Calculations on α-NiS (space group #194) (at 15 GPa) with GGA-PBEsol yield a unit cell dimension a of 3.319 Å, a cell parameter along the c axis of 4.939 Å, a mass per unit volume of 6.396 g/cc, an average nearest-neighbor distance of 2.280 Å, a d_min(S–first shell) of 2.280 Å and a longest S–X distance (X = first-shell neighbor) of 2.280 Å. In the lab, NiS (NiAs type, P63/mmc) at ambient pressure shows a density of 5.5 g/cm³. In the lab, NiS (β, NiAs type, P63/mmc) at ambient pressure shows a = 3.438, c = 5.348 Å (prepared at 700 °C, X-ray powder diffraction).
With r²SCAN, we obtain for WGe (space group #198) a unit cell dimension a of 4.971 Å.
With GGA-PBEsol, we obtain for Ta3Sb (space group #223) a unit cell dimension a of 5.242 Å, a mass per unit volume of 15.32 g/cc, an average nearest-neighbor distance of 2.698 Å and a mean Sb–neighbor distance (12 nearest neighbors) of 2.930 Å. In experiments on it, a = 5.259 Å (A15).
Calculations on Si substituting for Al (site 1 of 2) in Ta3Mo3Al2C4 (space group P3m1) (25% Si) with GGA-PBEsol yield a unit cell dimension a of 3.065 Å, a cell parameter along the c axis of 18.49 Å, an average distance from the impurity site to the 12 nearest atoms of 2.843 Å and a ΔV_atom/V_atom of -0.819 %.
Calculations on CsCl-type AlRu (at 10 GPa) with GGA-PBEsol yield a unit cell dimension a of 2.935 Å, a mass per unit volume of 8.412 g/cc, an average nearest-neighbor distance of 2.542 Å, a d_min(Al–first shell) of 2.542 Å, a longest Al–X distance (X = first-shell neighbor) of 2.542 Å and a change in cell volume of -4.066 %. In experiments on AlRu (Pm-3m) at ambient pressure, a = 2.992 Å (diffraction). In experiments on AlRu (CsCl type (B2), Pm-3m) at ambient pressure, the density is 7.87 g/cm³ (theoretical density).
Calculations on dolomite CaMgC2O6 (space group R-3) (at 6 GPa) with GGA-PBEsol yield a unit cell dimension a of 4.767 Å, a cell parameter along the c axis of 15.29 Å, a mass per unit volume of 3.053 g/cc, an average nearest-neighbor distance of 1.466 Å, a d_min(Ca–first shell) of 2.318 Å and a longest Ca–X distance (X = first-shell neighbor) of 2.318 Å. When CaMgC2O6 (dolomite, R-3) at ambient pressure is measured, a = 4.808, c = 16.01 Å (hexagonal axes) and the density is 2.8 g/cm³.
With r²SCAN, we obtain for the S_{As} defect in Ga2InPAs2 (space group #44) (10% S) a unit cell dimension a of 4.068 Å, a lattice constant b of 12.16 Å, a cell parameter along the c axis of 5.768 Å, an average distance from the impurity site to the 4 nearest atoms of 2.531 Å and a ΔV_atom/V_atom of 0.794 %.
Calculations on rock-salt LaTe (space group Fm-3m) with GGA-PBEsol yield a unit cell dimension a of 6.391 Å, a mass per unit volume of 6.781 g/cc, an average nearest-neighbor distance of 3.195 Å, a d_min(La–first shell) of 3.195 Å and a longest La–X distance (X = first-shell neighbor) of 3.195 Å. Measurements on it find a = 6.41 Å (rock-salt) and a density of 6.68 g/cm³ (cubic, theoretical density).
Calculations on LiCd2Ge (space group #216) (at 4.5 GPa) with r²SCAN yield a unit cell dimension a of 6.624 Å, a mass per unit volume of 6.956 g/cc, an average nearest-neighbor distance of 2.868 Å, a d_min(Li–first shell) of 2.868 Å, a longest Li–X distance (X = first-shell neighbor) of 2.868 Å and a change in cell volume of -6.818 %.
With GGA-PBEsol, we obtain for SiO2 (space group #141) a unit cell dimension a of 3.501 Å, a cell parameter along the c axis of 8.471 Å, a mass per unit volume of 3.844 g/cc and an average nearest-neighbor distance of 1.766 Å. Measurements on SiO2 (hexagonal quartz-like) find a density of 2.65 g/cm³.
Calculations on fcc Ir (space group #225) (at 2.5 GPa) with GGA-PBEsol yield a unit cell dimension a of 3.822 Å, a mass per unit volume of 22.87 g/cc, an average nearest-neighbor distance of 2.703 Å, a d_min(Ir–first shell) of 2.703 Å, a longest Ir–X distance (X = first-shell neighbor) of 2.703 Å and a change in cell volume of -0.633 %. In experiments on Ir (fcc, Fm-3m) at ambient pressure, a = 3.839 Å (synthetic) and the density is 22.65 g/cm³ (0 K).
With GGA-PBEsol, we obtain for In (space group I4/mmm) (at 2 GPa) (remark: doubtful: the k-mesh, or the interpolation on it, may be too coarse) a unit cell dimension a of 3.172 Å, a cell parameter along the c axis of 4.884 Å, an average nearest-neighbor distance of 3.172 Å, a d_min(In–first shell) of 3.172 Å and a longest In–X distance (X = first-shell neighbor) of 3.316 Å. In the lab, In (tetragonal, I4/mmm) at ambient pressure shows a = 3.25, c = 4.95 Å (298 K).
Calculations on NbHfCN (space group #160) with GGA-PBE yield a unit cell dimension a of 3.190 Å and a cell parameter along the c axis of 15.74 Å.
With r²SCAN, we obtain for WSiC2 (space group #115) a unit cell dimension a of 3.150 Å, a cell parameter along the c axis of 4.755 Å, a mass per unit volume of 8.302 g/cc and an average nearest-neighbor distance of 1.945 Å.
Calculations on FeGe2 (space group #69) with GGA-PBEsol yield a unit cell dimension a of 4.882 Å, a lattice constant b of 8.229 Å, a cell parameter along the c axis of 8.254 Å, a mass per unit volume of 8.056 g/cc, an average nearest-neighbor distance of 2.492 Å and a d_min(Ge–first shell) of 2.515 Å. Experiment gives FeGe2 (tetragonal, I4/mcm) a density of 7.7 g/cm³.
With GGA-PBE, we obtain for Cu substituting for Ag in delafossite AgAlO2 (space group R-3m) (1 in 7) a unit cell dimension a of 2.917 Å, a cell parameter along the c axis of 18.35 Å, an average distance from the impurity site to the 2 nearest atoms of 1.966 Å and a ΔV_atom/V_atom of -1.439 %.
Calculations on zincite (ZnO) (-2.4% biaxial strain in the (0001) plane) with GGA-PBEsol yield a unit cell dimension a of 3.154 Å, a cell parameter along the c axis of 5.340 Å, a mass per unit volume of 5.875 g/cc, an average nearest-neighbor distance of 1.956 Å, a d_min(O–first shell) of 1.956 Å and a longest O–X distance (X = first-shell neighbor) of 1.957 Å. When unstrained ZnO (hexagonal, P63mc) is measured, a = 3.249, c = 5.205 Å. When unstrained ZnO (zincite, P63mc) is measured, the density is 5.6 g/cm³ (synthetic).
Calculations on antifluorite K2Se (space group #225) (at 1 GPa) with GGA-PBEsol yield a unit cell dimension a of 7.474 Å, a mass per unit volume of 2.501 g/cc, an average nearest-neighbor distance of 3.236 Å, a d_min(K–first shell) of 3.236 Å, a longest K–X distance (X = first-shell neighbor) of 3.236 Å and a change in cell volume of -4.968 %. Experimentally, K2Se (Fm-3m) at ambient pressure has a density of 2.29 g/cm³. Experimentally, K2Se (fluorite, Fm-3m) at ambient pressure has a = 7.68 Å (X-ray diffraction).
Calculations on GaBPSb (space group #156) (-4.5% uniaxial strain along [0001]) with GGA-PBEsol yield a unit cell dimension a of 3.761 Å, a cell parameter along the c axis of 5.981 Å, a mass per unit volume of 5.287 g/cc, an average nearest-neighbor distance of 2.123 Å, a d_min(B–first shell) of 1.947 Å and a longest B–X distance (X = first-shell neighbor) of 1.947 Å.
Calculations on cubic ScN (at 4 GPa) with r²SCAN yield a unit cell dimension a of 4.471 Å, a mass per unit volume of 4.382 g/cc, an average nearest-neighbor distance of 2.236 Å, a d_min(N–first shell) of 2.236 Å, a longest N–X distance (X = first-shell neighbor) of 2.236 Å and a change in cell volume of -1.791 %. As measured, ScN (Fm-3m) at ambient pressure has a = 4.509 Å (diffraction). As measured, ScN (cubic, Fm-3m) at ambient pressure has a density of 4.21 g/cm³ (theoretical (fully dense) density).
With r²SCAN, we obtain for B-Ta2O5 (space group #15) a unit cell dimension a of 12.85 Å, a lattice constant b of 4.873 Å, a cell parameter along the c axis of 5.542 Å, a mass per unit volume of 8.713 g/cc, an average nearest-neighbor distance of 1.896 Å and a β (conventional cell) of 103.8 °. In experiments on it, a = 12.785, b = 4.854, c = 5.528 Å (X-ray powder diffraction, on the paper's own axes). In experiments on Ta2O5 (orthorhombic), the density is 8.02 g/cm³ (theoretical density).
With GGA-PBE, we obtain for Si2GeO6 (space group #5) (-1% uniaxial strain along [010]) a unit cell dimension a of 8.794 Å, a lattice constant b of 4.944 Å, a cell parameter along the c axis of 5.567 Å, a mass per unit volume of 3.084 g/cc, an average nearest-neighbor distance of 1.642 Å and a d_min(Ge–first shell) of 1.745 Å.
Calculations on B1 PbS with r²SCAN yield a unit cell dimension a of 5.975 Å, a mass per unit volume of 7.451 g/cc, an average nearest-neighbor distance of 2.987 Å, a d_min(S–first shell) of 2.987 Å and a longest S–X distance (X = first-shell neighbor) of 2.987 Å. As measured, it has a = 5.936 Å (cubic, 299 K) and a density of 7.6 g/cm³ (rock salt, 300 K).
Calculations on C (space group #227) (at 9 GPa) with GGA-PBEsol yield a unit cell dimension a of 3.534 Å, a mass per unit volume of 3.615 g/cc, an average nearest-neighbor distance of 1.530 Å, a d_min(C–first shell) of 1.530 Å, a longest C–X distance (X = first-shell neighbor) of 1.530 Å and a change in cell volume of -1.909 %. In experiments on C (cubic, Fd-3m) at ambient pressure, the density is 3.51 g/cm³. In experiments on C (diamond, Fd-3m) at ambient pressure, a = 3.567 Å (natural diamond).